First-principles data

Compound & Symmetry & Case & measured & Theory & Volume [Å³ per atom] \\
\hline
yttrium monocarbide & C2/m & - & - & vdW-DF3-opt2 & 17.7 \\
CuPd & R-3m & at 9 GPa & CuPd (Pm-3m) at ambient pressure: volume = 13.34 Å³/atom (diffraction) & rSCAN & 12.8 \\